First-principles data

| Formula | Space group | System | Functional | Result | expt. |
|---|---|---|---|---|---|
| UBa2P2O10 | C2/m, monoclinic | +1.5% biaxial strain in the (100) plane | DD-PBE0 | computed direct gap E<sub>g</sub>,dir 6.296 eV | - |
| MgPt3(SO4)6 | R3 | - | r2SCAN | O c-axis RMS displacement at 298 K 0.119 Å; rms thermal displacement of O atoms normal to the c axis at 298 K 0.111 Å | - |
| tetragonal ZrZn<sub>2</sub>Sb | I-4m2 | - | r2SCAN | shortest Zn–Sb bond length 2.83 Å; shortest Zr–Zn bond length 2.83 Å | - |
| monoclinic C<sub>10</sub>H<sub>16</sub>MnO<sub>9</sub>S | P2<sub>1</sub> | - | r2SCAN+rVV10 | formation energy per atom -0.7 eV/atom | - |
| Mo12AlGe3 | Pmmm | - | r2SCAN | real part of the dielectric constant at a wavelength of 633 nm 6.1; imaginary part of the dielectric function at 633 nm 33 | - |
| tetragonal SrZnF<sub>4</sub> | I4<sub>1</sub>/a | - | r2SCAN + spin-orbit coupling | magnitude of the valence-band spin splitting 0.00 meV; valence-band spin-splitting constant 0.00 eV Å; conduction-band spin splitting 0.00 meV; spin-splitting strength α in the conduction band 0.00 eV Å | - |
| monoclinic violet tungsten oxide | P2/m | - | revTPSS | lattice parameter a 14.121 Å; b-axis length 3.803 Å; lattice parameter c 17.792 Å; unit-cell angle β 110.62 degrees | a = 18.329, b = 3.784, c = 14.037 Å (polycrystal, powder X-ray diffraction, on the paper's own axes) |
| hexagonal Zr<sub>4</sub>Ti<sub>3</sub> | P6<sub>3</sub>/m | - | r2SCAN | L* value 82; CIELAB a* -1; b* value 1; chroma C* 2 | - |